According to DFT-r2SCAN, Cu₂Ni₅Nb (I4/mmm) has a volume of 11.5 Å³ per atom.

According to r²SCAN+U, Fe₂Sr₃O₅ (Cmmm) has a volume of 14.2 Å³ per atom.

Measurements on SnPd2Mn (Fm-3m) find a volume of 16.25 Å³/atom (diffraction). According to DFT-PBEsol, SnPd₂Mn (Fm-3m) has a volume of 15.8 Å³ per atom.

At the r²SCAN+rVV10 level, HfCe₃Tl₃S₈ (R-3m) shows a volume of 28.6 Å³ per atom.

As measured, LiSiBO4 (I-4) has a volume of 9.29 Å³/atom (diffraction). At the DFT-r2SCAN level, LiSiBO₄ (I-4) shows a volume of 9.4 Å³ per atom.

At the PET-OMAD-S (machine-learned potential) level, CoAl3 (Cmcm) shows a volume of 13.4 Å³ per atom.

At the r²SCAN+U level, VLi₂Cl₄ (Cmmm) shows a volume of 19.4 Å³ per atom.

According to DFT-r2SCAN, InPdSr (Pnma) has a volume of 24.9 Å³ per atom.

According to PET-MAD-S 1.6 (machine-learned potential), AgPt₂ (I4/mmm) has a volume of 15.9 Å³ per atom.

At the DFT-r2SCAN level, TiZr₃N (P2₁/m) shows a volume of 18.1 Å³ per atom.

At the DFT-r2SCAN level, Y2Se3 (Fddd) shows a volume of 29.1 Å³ per atom.

According to DFT-r2SCAN, EuB5O7F3 (Cmc21) has a volume of 11.0 Å³ per atom.

At the r²SCAN+rVV10 level, Ag₂BaSiSe₄ (I222) shows a volume of 25.8 Å³ per atom.

At the DFT-r2SCAN level, CdLa₂Ge₃ (Fmmm) shows a volume of 24.6 Å³ per atom.

According to r²SCAN+SOC, SnInNb₄C₂ (P-6m2) has a volume of 15.9 Å³ per atom.

At the DFT-r2SCAN level, SrRh2O6 (P-31m) (remark: doubtful) shows a volume of 13.8 Å³ per atom.

According to DFT-r2SCAN, YKSiS₄ (P2₁) has a volume of 24.8 Å³ per atom.

According to DFT-r2SCAN, Ru₂Sr₂P₂N (C2/m) has a volume of 18.6 Å³ per atom.

At the DFT-r2SCAN level, ordered Al₀.₅Ga₀.₅Sb₀.₇₅As₀.₂₅ (P3m1) shows a volume of 27.5 Å³ per atom.

At the DFT-r2SCAN level, NbInO₃ (R-3) shows a volume of 17.7 Å³ per atom.

At the DFT-HSE06 level, Au₂Pd₆Mo (C2/m) shows a volume of 15.4 Å³ per atom.

According to DFT-r2SCAN, CuGaAl2 (Cmcm) has a volume of 15.6 Å³ per atom.

According to DFT-r2SCAN, Ru₄VSc₃ (R-3m) has a volume of 15.5 Å³ per atom.

According to DFT-r2SCAN, PtNiCo₂ (I-4m2) has a volume of 12.0 Å³ per atom.